Simulation summary

With r2SCAN, we obtain for tetragonal Sc₂NiIr₅B₂ in P4/mbm a highest spin moment in any atom-centred sphere of 1.03 Bohr magnetons and a ΔE (lowest non-altermagnetic order minus lowest altermagnetic order) of -51 meV per magnetic atom.
Calculations on tetragonal Zr₂FePd₉ in P4/mmm with r2SCAN yield a highest spin moment in any atom-centred sphere of 3.66 Bohr magnetons.
With r2SCAN, we obtain for monoclinic PaVO₄F in C2/m a highest spin moment in any atom-centred sphere of 0.63 Bohr magnetons.
With r2SCAN, we obtain for monoclinic YRuF₆ in C2/m a highest spin moment in any atom-centred sphere of 0.64 Bohr magnetons.
Calculations on Ba2ZrWO6 in I4/mmm with r2SCAN+U yield a highest spin moment in any atom-centred sphere of 0.88 Bohr magnetons.
With r2SCAN, we obtain for orthorhombic Ti₆FeIn₂ in Amm2 a highest spin moment in any atom-centred sphere of 0.91 Bohr magnetons.
With r2SCAN+U, we obtain for monoclinic Tl₂Np₂O₇ in C2/m a highest spin moment in any atom-centred sphere of 0.87 Bohr magnetons.
With r2SCAN, we obtain for hexagonal Sc₃MnGa₃Si₂ in P6̄2m a highest spin moment in any atom-centred sphere of 3.11 Bohr magnetons.
With r2SCAN, we obtain for monoclinic V₂Ni₃Pd₂ in C2/m a highest spin moment in any atom-centred sphere of 0.76 Bohr magnetons.
Calculations on tetragonal Zr₂FeIr₂CuAl₂ in P4̄m2 with r2SCAN yield a highest spin moment in any atom-centred sphere of 2.34 Bohr magnetons.
With r2SCAN+U, we obtain for CoIn2SnO6 in R3 a highest spin moment in any atom-centred sphere of 2.61 Bohr magnetons.
Calculations on tetragonal FeRuRh₂ in P4/mmm with r2SCAN yield a highest spin moment in any atom-centred sphere of 3.23 Bohr magnetons.
Calculations on cubic Eu₄Bi₃ in I4̄3d with r2SCAN+rVV10 yield a highest spin moment in any atom-centred sphere of 6.83 Bohr magnetons and a ΔE (lowest non-altermagnetic order minus lowest altermagnetic order) of -2.4 meV per magnetic atom.
With r2SCAN, we obtain for orthorhombic Bi₃RuO₇ in C222₁ a highest spin moment in any atom-centred sphere of 1.32 Bohr magnetons and a ΔE (lowest non-altermagnetic order minus lowest altermagnetic order) of -17 meV per magnetic atom.
With r2SCAN, we obtain for rhombohedral CePaO₄ in R3̄m a highest spin moment in any atom-centred sphere of 0.88 Bohr magnetons.
Calculations on orthorhombic Fe₂ZnAl in Cmmm with r2SCAN yield a highest spin moment in any atom-centred sphere of 2.60 Bohr magnetons.
Calculations on orthorhombic Fe₃Rh₃Ir₂ in Pmmm with r2SCAN yield a highest spin moment in any atom-centred sphere of 3.32 Bohr magnetons.
Calculations on CrVO4-type VPO4 in Cmcm with r2SCAN+U yield a highest spin moment in any atom-centred sphere of 1.52 Bohr magnetons and a ΔE (lowest non-altermagnetic order minus lowest altermagnetic order) of -2.2 meV per magnetic atom. In the lab, it shows an ordered moment of 0.8 μB (for V, 2 K, neutron powder diffraction).
Calculations on orthorhombic Rb₂CoPd₂S₄ in Fmmm with r2SCAN+rVV10 yield a highest spin moment in any atom-centred sphere of 1.08 Bohr magnetons.
Calculations on tetragonal MnRh₁₂Ir₃ in P4/mmm with r2SCAN yield a highest spin moment in any atom-centred sphere of 3.77 Bohr magnetons.
With r2SCAN, we obtain for rhombohedral Pu₂Zn₁₇ in R3̄m a highest spin moment in any atom-centred sphere of 5.03 Bohr magnetons.
With r2SCAN, we obtain for ThCr2Si2-type TlCo2Se2 in I4/mmm a highest spin moment in any atom-centred sphere of 2.01 Bohr magnetons. Experimentally, TlCo2Se2 (I4/mmm) has an ordered moment of 0.46 μB (for Co, incommensurate helical structure, moments in ab-plane, neutron diffraction).
With r2SCAN+U+rVV10, we obtain for Ag2CuBr6 in P21/c a highest spin moment in any atom-centred sphere of 0.47 Bohr magnetons and a ΔE (lowest non-altermagnetic order minus lowest altermagnetic order) of -2.1 meV per magnetic atom.
With r2SCAN, we obtain for tetragonal Zr₁₀FeSb₅ in I422 a highest spin moment in any atom-centred sphere of 2.78 Bohr magnetons.
With r2SCAN+U, we obtain for tetragonal La₄Ni₃O₈ in I4/mmm a highest spin moment in any atom-centred sphere of 1.39 Bohr magnetons.
Calculations on tetragonal Rb₂TlFeO₄ in I4̄ with r2SCAN+U yield a highest spin moment in any atom-centred sphere of 3.74 Bohr magnetons.
Calculations on monoclinic BaV₃O₈ in P2₁/m with r2SCAN+U yield a highest spin moment in any atom-centred sphere of 0.68 Bohr magnetons.
With r2SCAN+U, we obtain for tetragonal KTl₂Cu₂F₇ in I4/mmm a highest spin moment in any atom-centred sphere of 0.79 Bohr magnetons.
Calculations on monoclinic FeHBr₄ in Cc with r2SCAN+U+rVV10 yield a highest spin moment in any atom-centred sphere of 3.84 Bohr magnetons and a ΔE (lowest non-altermagnetic order minus lowest altermagnetic order) of -2.8 meV per magnetic atom.
With r2SCAN, we obtain for orthorhombic Ti₂MnSi₂ in Immm a highest spin moment in any atom-centred sphere of 2.88 Bohr magnetons.
With r2SCAN, we obtain for tetragonal FePd₅Ag₂ in I4/mmm a highest spin moment in any atom-centred sphere of 3.60 Bohr magnetons.